vdW-DF-cx predicts that trigonal Sr2ZrN2 (P-3m1, trigonal) has a mean atomic volume of 19.2 Å3/atom.
r2SCAN gives InB4Sb5 (Imm2) a mean atomic volume of 20.8 Å3/atom.
r2SCAN predicts that hexagonal BaCuAg (P-6m2, hexagonal) has a mean atomic volume of 27.3 Å3/atom.
PBEsol predicts that triclinic Cs2NaLi2Br5 (P1, triclinic) (Cm-ordered) has a mean atomic volume of 32.6 Å3/atom.
r2SCAN gives BaMg2N2 (P-3m1) (at 3 GPa) a mean atomic volume of 15.2 Å3/atom.
vdW-DF gives Mg2ScZn6 (P6/mmm) a mean atomic volume of 17.4 Å3/atom.
LDA predicts that rhombohedral selenium (R-3m, rhombohedral) (4 GPa) has a mean atomic volume of 21.1 Å3/atom. Experiment gives Se (P21/c) at ambient pressure a volume of 29.81 Å³/atom (299 K, diffraction).
r2SCAN gives orthorhombic ScMo2N3 (Cmcm, orthorhombic) a mean atomic volume of 10.4 Å3/atom.
rVV10 predicts that rhombohedral Sr2TeBr2 (R-3m, rhombohedral) (uniaxial strain ε = +2.25% along [0001]) has a mean atomic volume of 37.4 Å3/atom.
PBEsol gives orthorhombic Mn3Cu (Pmmn, orthorhombic) (remark: doubtful) a mean atomic volume of 10.7 Å3/atom.
GFN1-xTB (tight binding) gives monoclinic Ti6C5S (C2/m, monoclinic) (6 GPa) a mean atomic volume of 10.4 Å3/atom.
r2SCAN gives InAl5P2As4 (P3m1) (at 2 GPa) a mean atomic volume of 22.3 Å3/atom.
r2SCAN predicts that triclinic PbWO3(SeO3) (P-1, triclinic) has a mean atomic volume of 14.8 Å3/atom.
PBEsol gives Ag2InAlTe2Se2 (P1) a mean atomic volume of 28.4 Å3/atom.
r2SCAN gives ZnGa2S4 (P-42m) a mean atomic volume of 20.7 Å3/atom.
r²SCAN+U gives triclinic MgFeP2O7 (P-1, triclinic) a mean atomic volume of 11.0 Å3/atom.
r2SCAN predicts that orthorhombic ordered Sn0.75Ge0.25O2 (Pmmm, orthorhombic) ((010) plane strained biaxially by -1%) has a mean atomic volume of 11.3 Å3/atom.
r2SCAN gives monoclinic Mg2PdAu6 (C2/m, monoclinic) a mean atomic volume of 17.0 Å3/atom.
r2SCAN gives tetragonal CsAg5Te3 (P4_2/mnm, tetragonal) a mean atomic volume of 28.0 Å3/atom. When it is measured, the volume is 27.51 Å³/atom (diffraction).
r2SCAN predicts that orthorhombic BaCdAl2Si (Imm2, orthorhombic) has a mean atomic volume of 23.6 Å3/atom.
r²SCAN+rVV10 gives K2HgSn (P63/mmc) a mean atomic volume of 34.5 Å3/atom.
r²SCAN+U gives Bi2NiGaO6 (R3) a mean atomic volume of 12.2 Å3/atom.
PBEsol gives tetragonal Zr3Pd4As4 (I-42m, tetragonal) a mean atomic volume of 19.9 Å3/atom.
r²SCAN+D3(BJ) predicts that trigonal TiNb3Se8 (P-3m1, trigonal) has a mean atomic volume of 21.9 Å3/atom.
MACE-MPA-0 (machine-learned potential) predicts that orthorhombic Al3BP3As (Pmm2, orthorhombic) ((001) plane strained biaxially by +1.5%) has a mean atomic volume of 19.2 Å3/atom.
r²SCAN+rVV10 gives NdRhO3 (P21/m) a mean atomic volume of 12.0 Å3/atom. In experiments on NdRhO3 (Pnma), the volume is 12.01 Å³/atom (294 K, diffraction).
PBEsol gives hexagonal Sr3AuIn3Ge2 (P-62m, hexagonal) a mean atomic volume of 25.3 Å3/atom.
r2SCAN predicts that Sc8C3N (R-3m) has a mean atomic volume of 17.2 Å3/atom.
MS0 gives tetragonal magnesium orthogermanate (I4/mmm, tetragonal) a mean atomic volume of 10.2 Å3/atom. Experiment gives Mg2GeO4 (Fd-3m) a volume of 10.01 Å³/atom (diffraction).
r²SCAN+U predicts that orthorhombic FeVF7 (Imma, orthorhombic) has a mean atomic volume of 14.3 Å3/atom.
rev-vdW-DF2 predicts that orthorhombic TaPdTe5 (Cmcm, orthorhombic) has a mean atomic volume of 27.8 Å3/atom.
r2SCAN predicts that Ca2ZnAl7 (P4mm) has a mean atomic volume of 20.3 Å3/atom.